Computed values

formula  symmetry  system  method  calculated Eg [eV]  measured
SnHgGeO  R3m  -  HSEsol  0.00  -
UTeO6  P21/c  -  HSE06+D3  4.49  -
YbMg2SbBi  P3m1  -0.75% uniaxial strain along [0001]  WC  0.00  -
Zn4SrO5  Amm2  -  DD-RSH-CAM with spin-orbit coupling  4.46  -
GaAlN2  R-3m  on the lattice of InAlN2  revPBE  1.21  -
TcMoNa2O6  P-1  -  DFT (r2SCAN)  0.00  -
defect chalcopyrite mercury gallium sulfide  -  -  hybrid DFT (HSE06)  2.70  band gap 2.84 eV (300 K, same data interpreted as direct gap, unpolarized, optical measurements)
MgCu2SiTe4  I-42m  -  DD-r2SCANH with spin-orbit coupling  1.55  -
ZnGeI2F2  C2  -  hybrid DFT (HSE06)  3.62  -
CuTi2ScB4  Pmm2  -  DFT (r2SCAN)  0.00  -
Ta2CeB6  Immm  -  DFT (PBE)  0.00  -
ZnTe  F-43m  -  DD-RSH-CAM with spin-orbit coupling  2.50  band gap 2.25 eV (cubic, 300 K)
GaScS2  R-3m  -  HSE06+D3  0.61  -
Cu3OI  Pm-3m  -  WC  0.00  -
Mo3ScC4  Pm-3m  -  DFT (r2SCAN)  0.00  -
TlZn2BO3Br2  R3  -  hybrid DFT (HSE06)  4.49  -
AlNa3P2  C2/c  -4.5% biaxial strain in the (001) plane, other dimensions held  HSE06@PBE  2.32  -
ordered Ga0.5Al0.5As  P-4m2  -  GW (G0W0 from r2SCAN)  2.26  -
gallium mononitride  P63/mmc  -  DFT (r2SCAN)  1.78  GaN (P63mc): band gap 3.36 eV (bulk)
fcc niobium dihydride  -  -  revPBE  0.00  -
Rh4Co3Li  I4/mmm  -  DFT (r2SCAN)  0.00  -
AlGaCu4Mn2  P4/mmm  -  DFT (r2SCAN)  0.00  -
AlIn2HTe3S  Cm  -  DFT (r2SCAN)  2.40  -
(010)-oriented sodium bismuth disulfide surface  Fdd2  8.8 Å film  HSE06@PBE  1.71  NaBiS2 (alloy, Fm-3m): band gap 1.4 eV (nanostructure, optical absorption)
TiPbSr2O6  P4/mmm  -  hybrid DFT (HSE06)  2.55  -
Bi4O7  P-1  -  DD-r2SCANH with spin-orbit coupling  2.50  band gap 1.89 eV (optical gap quoted from earlier work)
MgGa2Se4  I-4  -  hybrid DFT (HSE06)  2.97  band gap 2.96 eV (defect chalcopyrite-like, tetragonal, powder, 300 K, UV-Vis-NIR diffuse reflectance)
YBiXe2F6  Fm-3m  -  DFT (r2SCAN)  5.23  -
SnHfS2Se2  Cm  -  optB88-vdW  0.00  -
scheelite-type hafnium germanate  -  -  DFT (PBE)  4.30  -
wurtzite manganous oxide  P63mc  -  hybrid DFT (HSE06)  1.96  MnO (Fm-3m): band gap 3.7 eV
Sn2PbSe3  Cmc21  -  hybrid DFT (HSE06)  0.85  -